Measurements on Co3W (D019, Ni3Sn type, P63/mmc, 8 atoms per cell) yield a unit-cell volume of 92.72 Å³.
By experiment, one obtains for PuPt2 (cubic Laves phase (MgCu2 type), Fd-3m, 24 atoms per cell) a unit-cell volume of 448 Å³.
By experiment, one obtains for ZrSe2 (C6, P-3m1, Z = 1, Zr-rich Zr1+xSe2, x 0.05 to 0.08) a unit-cell volume of 75.3 Å³.
Measurements on IrO2 (rutile, P42/mnm, 6 atoms per cell) yield a unit-cell volume of 64.11 Å³.
By experiment, one obtains for Mg2Co12As7 (Pnma, Z = 4, diffraction) a unit-cell volume of 1107 Å³.
By experiment, one obtains for Ba2In2O5 (Ima2, 36 atoms per cell, diffraction) a unit-cell volume of 610.9 Å³.
By experiment, one obtains for K2FeF4 (K2NiF4 type, I4/mmm, 14 atoms per cell) a unit-cell volume of 222.5 Å³.
By experiment, one obtains for Na2MoO4 (Fd-3m, 56 atoms per cell, 298 K) a unit-cell volume of 755.6 Å³.
Measurements on Be2Ta (C15, Fd-3m, 24 atoms per cell) yield a unit-cell volume of 275.5 Å³.
By experiment, one obtains for BH3NF3 (Pbca, Z = 8, 95 K, diffraction) a unit-cell volume of 587.1 Å³.
By experiment, one obtains for BaLa2MnS5 (I4/mcm, 36 atoms per cell, diffraction) a unit-cell volume of 878.5 Å³.
Measurements on ZrSnF6 (P2/c, Z = 2, 295 K, diffraction) yield a unit-cell volume of 221.4 Å³.